| compound | space group | method | bulk modulus [GPa] | observed |
|---|---|---|---|---|
| Sc2WC2 | #15 | r2SCAN meta-GGA | 158 | - |
| Sc6C2AsS3 | C2/m | r2SCAN meta-GGA | 114 | - |
| BiGaO3 | #148 | r²SCAN+rVV10 | 51 | - |
| HfNi4Al3 | #166 | r2SCAN meta-GGA | 171 | - |
| Sc2O | #141 | r2SCAN meta-GGA | 121 | - |
| Heusler Ni2TaGa | - | r2SCAN meta-GGA | 212 | - |
| Ba2As2O7 | P-1 | r2SCAN meta-GGA | 45 | - |
| Ti4Ir2O | Fd-3m | r2SCAN meta-GGA | 221 | bulk modulus = 251.8 GPa |
| CuMnVO4 | #63 | r²SCAN+U | 121 | - |
| HgCo(SeCN)4 (cobalt mercury tetraselenocyanate) | #82 | r2SCAN meta-GGA | 10 | - |
| HfZrN | Pmn21 | r2SCAN meta-GGA | 190 | - |
| HfRh2Cu | #123 | r2SCAN meta-GGA | 209 | - |
| Sc8IrIn2 | Immm | r2SCAN meta-GGA | 72 | - |
| Mo2Rh3Zn | #123 | r2SCAN meta-GGA | 250 | - |
| inverse spinel magnesium thioindate | #74 | r2SCAN meta-GGA | 74 | - |
| SrCuMn2F8 | #65 | MACE-MPA-0 (machine-learned potential) | 64 | - |
| Rb2USe3S | Immm | r²SCAN+rVV10 | 32 | - |
| Ti6ON2 | #162 | r2SCAN meta-GGA | 193 | - |
| Li2CrCl4 | #12 | r²SCAN+U | 24 | - |
| AgTeSe | #160 | r²SCAN+rVV10 | 54 | - |
| BaSn5S6 | #4 | r²SCAN+rVV10 | 36 | - |
| LiZnSbO4 | I-4 | PET-OMAD-S+D3(BJ) (machine-learned potential) | 48 | - |
| Ni5Al2In | #65 | PET-OMat-S (machine-learned potential) | 155 | - |
| Sc5Bi4Se | #12 | r2SCAN meta-GGA | 66 | - |